We ran DFT (PBEsol) on SrPt2ZnMg (I-4m2) and found that its atomic volume is 20.1 Å³/atom.

We ran DFT (r2SCAN) on SrZrO3 (P4mm, no. 99) and found that its atomic volume is 14.3 Å³/atom. Measurements on SrZrO3 (Pnma) find a volume of 13.79 Å³/atom (diffraction).

We ran DFT (r2SCAN) on HfMo2O5 (P-1) and found that its atomic volume is 11.8 Å³/atom.

When Sr3La3Ge4 (Amm2, no. 38) is calculated with DFT (r2SCAN), the atomic volume is 30.3 Å³/atom.

When Be3Sb2 (Ia-3, no. 206) (no spin) is calculated with HSE06+D3, the atomic volume is 17.8 Å³/atom.

When Ce2N2Cl5 (Cmmm) is calculated with SevenNet-0 (machine-learned potential), the atomic volume is 29.9 Å³/atom.

When Pb3SnS4 (C2/m, no. 12) is calculated with PET-MAD-S 1.6 (machine-learned potential), the atomic volume is 26.3 Å³/atom.

When W2Si3As3S4 (P-3, no. 147) is calculated with r2SCAN+D4, the atomic volume is 21.0 Å³/atom.

We ran rMS-RPBEl on ZrW2MoSi8 (Pmmm) and found that its atomic volume is 14.2 Å³/atom.

When a disordered solid solution of Ti0.25V0.75O2 (Pmma, no. 51) is calculated with r2SCAN+U (remark: The cell didn't keep the structure that is given, since the atoms of one kind of site moved 0.11 Å together, so its values are those of a distorted form), the atomic volume is 10.0 Å³/atom.

When HfSnS2Te2 (P3m1, no. 156) (+1% uniaxial strain along [11-20]) is calculated with r2SCAN+D3(BJ), the atomic volume is 27.5 Å³/atom.

When Cs2S2O6 (P63mc) is calculated with r2SCAN+rVV10, the atomic volume is 19.2 Å³/atom. Experimentally, Cs2S2O6 (P63mc) has a volume of 20.19 Å³/atom (diffraction).

When BaNiO3 (P6_3mc, no. 186) (+2.4% uniaxial strain along [1-100]) is calculated with MACE-MPA-0 (machine-learned potential), the atomic volume is 13.9 Å³/atom. As measured, unstrained BaNiO3 (P63mc) has a volume of 13.20 Å³/atom (diffraction).

When LuSc3O6 (Ia-3, no. 206) is calculated with DFT (r2SCAN), the atomic volume is 12.4 Å³/atom.

We ran DFT (r2SCAN) on Ti6Ni5Ru (C2/m, no. 12) and found that its atomic volume is 13.6 Å³/atom.

We ran DFT (r2SCAN) on Ag2In3Al3 (R32) and found that its atomic volume is 20.2 Å³/atom.

When EuFeTeO6 (P-31c) is calculated with r2SCAN+U, the atomic volume is 12.9 Å³/atom.

When La3SbBi2 (Immm) is calculated with DFT (r2SCAN), the atomic volume is 36.4 Å³/atom.

We ran DFT (r2SCAN) on Ba4Mg4AlGa3 (I4mm) (+1.5% uniaxial strain along [110]) and found that its atomic volume is 31.1 Å³/atom.

When SrMgFe4O8 (P6_3/mcm, no. 193) is calculated with hybrid DFT (HSE06), the atomic volume is 12.3 Å³/atom.

We ran DFT (r2SCAN) on GaAs (P63/mmc) and found that its atomic volume is 19.1 Å³/atom. Experiment gives GaAs (F-43m) a volume of 22.59 Å³/atom (diffraction).

When Y2Au3Al5 (Cmc2_1, no. 36) is calculated with DFT (r2SCAN), the atomic volume is 18.9 Å³/atom.

When TiV2O7 (Pbca, no. 61) is calculated with r2SCAN+U, the atomic volume is 16.0 Å³/atom.

When NiO (Fm-3m, no. 225) is calculated with SevenNet-0 (machine-learned potential) (remark: not the ground state), the atomic volume is 9.4 Å³/atom. Experiment gives it a volume of 9.12 Å³/atom (diffraction).

We ran HISS on PbO2 (Pnnm, no. 58) and found that its atomic volume is 13.4 Å³/atom. Experiment gives PbO2 (P42/mnm) a volume of 13.88 Å³/atom (diffraction).

When Mo5Rh6Pd (Immm, no. 71) is calculated with DFT (r2SCAN), the atomic volume is 14.4 Å³/atom.

We ran r2SCAN+rVV10 on AlVS4 (I222, no. 23) and found that its atomic volume is 24.4 Å³/atom.

We ran DFT (PBEsol) on CsGeO6Cl (P312) and found that its atomic volume is 14.6 Å³/atom.

When TiW2NiSi4 (Pm, no. 6) (+1.2% uniaxial strain along [010]) is calculated with PET-OMat-S (machine-learned potential) (remark: doubtful: it relaxed to a cell whose proportions differ from the given one's by over 8%), the atomic volume is 13.9 Å³/atom.

We ran DFT (PBEsol) on Pd3Si4 (R-3m, no. 166) and found that its atomic volume is 15.5 Å³/atom.

We ran SevenNet-l3i5 (machine-learned potential) on UPdZn4 (F-43m) and found that its atomic volume is 17.1 Å³/atom.

When Pb4Sn3Se2Te5 (R3m, no. 160) (-2.25% biaxial strain in the (0001) plane) is calculated with PET-OMat-S (machine-learned potential), the atomic volume is 32.3 Å³/atom.